1. HgGaCl4 (P-1), ε_[100] = -2.4%, uniaxial: r²SCAN+D3(BJ) volume 26.5 Å³ per atom
2. W2MoSe2S4 (P-6m2), sulfur-site vacancy (V_S), 2h (1/3, 2/3, z) site with z = 0.41, growth conditions minimizing the defect formation energy: r²SCAN+rVV10 with HSE06 band edges (remark: further charges may be stable) formation energy with Fermi level at valence band top (charge 0) 2.12 eV, formation energy with Fermi level at valence band top (charge -1) 3.32 eV, formation energy with Fermi level at valence band top (charge -2) 4.64 eV
3. Cs2Al2N2S (C2/m): mBJ calculated smallest direct gap 2.462 eV
4. Ga3AsN2 (I-4m2): r2SCAN meta-GGA volume 14.6 Å³ per atom
5. Sr3Ta2MoO9 (P-3m1): r²SCAN+U (remark: has imaginary modes; without LO-TO splitting) top optical phonon 800 cm⁻¹
6. MgGa2Se2S2 (R-3m), conduction-band electrons: HSE06 + spin-orbit coupling Seebeck coefficient at 300 K (doping 1e+18 per cm³) -277 μV/K, Seebeck coefficient at 300 K (doping 1e+19 per cm³) -110 μV/K, Seebeck coefficient at 300 K (doping 1e+20 per cm³) -32 μV/K
7. Bi4Ti3O12 (C2/m): r²SCAN shifted to the HSE06 gap onset of direct absorption at 1 per μm 4.05 eV, calculated onset above band gap 0.77 eV, onset of direct absorption at 10 per μm 4.76 eV, direct absorption at 589 nm 0.00 per μm, efficiency of an ideal solar cell 0.5 μm thick by direct absorption 0.0 %
8. CuAu-ordered Ga0.5Al0.5N, (100)-oriented surface, terminated by AlN over GaN and, on the other side, terminated by GaN over AlN: r2SCAN meta-GGA mean surface energy 2.28 J/m², filled surface states above valence top 0.34 eV, empty surface states below conduction bottom 0.30 eV, mean tensile surface stress averaged over directions -0.8 N/m
9. Ba2SrAl2P4 (C2/m): r²SCAN+rVV10 energy above hull 30 meV/atom, cohesive energy 4.28 eV/atom, density 3.84 g/cm³
10. Ta2C (Pnnm): PBEsol + spin-orbit coupling phonon energy below which half of the resistivity at 77 K lies 18 meV
11. MnFe2Sb2(PO4)6 (R-3): r²SCAN+U energy above hull 0.0 meV/atom, density 3.69 g/cm³, formation energy with spin-orbit coupling -2.206 eV/atom
12. PdCoO2(01-12)/LiO(0001) interface: r²SCAN+rVV10 (remark: this method failed a lab check: work of separation) work of separation 0.749 J/m²
13. Ni2AgSn (Cmcm): r2SCAN meta-GGA volume 14.5 Å³ per atom
14. K2AgBi (Cmcm), conduction-band electrons: r²SCAN + spin-orbit coupling (remark: The undoped crystal's own electrons and holes change the coefficient by 10 μV/K or more up to 10¹⁸ per cm³ at 900 K, and the second set's often at heavier doping and lower temperature too. Those values hang on the gap, and on giving electrons and holes the same relaxation time. r2SCAN usually makes a gap too narrow. HSE06 gives these bands a gap of 1.12 eV) highest power factor over relaxation time (300 K) 11 ×10¹⁰ W/(m K² s), highest power factor over relaxation time (600 K) 32 ×10¹⁰ W/(m K² s), highest power factor over relaxation time (900 K) 55 ×10¹⁰ W/(m K² s)
15. LiCu3H4 (I-42m), carriers: holes, per-atom: 0.1: r2SCAN meta-GGA superconducting temperature with 0.1 holes per atom in r2SCAN 4.1 K, superconducting temperature by anisotropic theory with 0.1 holes per atom in r2SCAN 4.0 K, electron-phonon coupling λ with 0.1 holes per atom in r2SCAN 0.63, logarithmic mean energy of the phonons that couple with 0.1 holes per atom in r2SCAN 18.5 meV
16. NbIrSn (F-43m): r2SCAN meta-GGA strongest infrared line 194 cm-1, strongest infrared line's intensity 1335 km/mol, total infrared intensity 1360 km/mol, highest polar longitudinal frequency 239 cm-1
17. RbCaZnCl5 (C2/c): r²SCAN+rVV10 shifted to the HSE06 gap refractive index at long wavelengths 1.64, electronic permittivity 2.68, refractive index at 589 nm 1.66, birefringence at long wavelengths 0.018, birefringence at 589 nm 0.019, Abbe number 46
18. ordered Mg0.125Zn0.875Se (F-43m), at T = 300 K: r2SCAN meta-GGA frequency below which heat is carried (50%) 42 cm-1, frequency below which heat is carried (90%) 88 cm-1
19. RhCu2Al (P4/mmm): GGA-PBEsol lowest optical phonon at the zone centre (negative if imaginary) 166.2 cm⁻¹, resistivity from phonons at 300 K (in the basal plane) 7.631 μΩ cm, resistivity from phonons at 300 K (along c) 20.70 μΩ cm, electron-phonon coupling constant λ 0.254, electrons' mean free path at 300 K 15.90 nm
20. La3IrBr3 (I4132): r²SCAN+rVV10 volume 31.7 Å³ per atom [observed: volume = 32.22 Å³/atom (293 K, diffraction)]
21. LuBiO4 (P2/c): r2SCAN meta-GGA volume 12.7 Å³ per atom
22. Ti3Al(0001)/YNi2(111) interface: r²SCAN+rVV10 work of separation 3.34 J/m², shortest distance across 2.54 Å, contact potential 0.603 eV
23. Sr3Ag4Sn4 (Immm): r2SCAN meta-GGA mean Bader basin volume (Sr) 20.1 Å³, mean Bader basin volume (Ag) 24.6 Å³, mean Bader basin volume (Sn) 32.7 Å³
24. NbCo5Ga4 (P4/mmm): r2SCAN meta-GGA calculated band gap 0.00 eV
25. Rb2PdMoS4 (Fddd): r²SCAN+rVV10 shifted to the HSE06 gap refractive index at long wavelengths 2.57, electronic permittivity 6.61, refractive index at 589 nm 2.91, birefringence at long wavelengths 0.421, birefringence at 589 nm 1.163, onset of direct absorption at 1 per μm 1.58 eV
26. InAs3O9 (Cc), p-type carriers: r²SCAN + spin-orbit coupling highest power factor over relaxation time (300 K) 6.0 ×10¹⁰ W/(m K² s), highest power factor over relaxation time (600 K) 6.9 ×10¹⁰ W/(m K² s), highest power factor over relaxation time (900 K) 6.7 ×10¹⁰ W/(m K² s)
27. PtPdTe3Se (P3m1): GGA-PBEsol (remark: without LO-TO splitting) top optical phonon 196 cm⁻¹
28. Ca3Au8Al3 (C2/m): r2SCAN meta-GGA interband ε2 (3 eV) 6.1, interband ε2 (5 eV) 5.6
29. MgCo3O6 (C2/m): the RPA on formation and cohesion (on r²SCAN's orbitals) (remark: from ferromagnetic hcp Co) formation energy by the RPA -1.49 eV per atom
30. C14H8Se2 (P21/c): evGW0@r²SCAN calculated smallest direct gap 4.334 eV
31. Co2OF3 (Imma): r²SCAN+U bulk over shear modulus 3.22, longitudinal sound speed 6.18 km/s, transverse sound speed 2.89 km/s, mean sound speed 3.26 km/s, Debye temperature 435 K, minimum lattice thermal conductivity 1.3 W/(m K)
32. CuAlSnS4 (Imma): r2SCAN meta-GGA electrons per atom (filled shells, S 3p) 4.7, band centre from the valence band top (filled shells, S 3p) -3.34 eV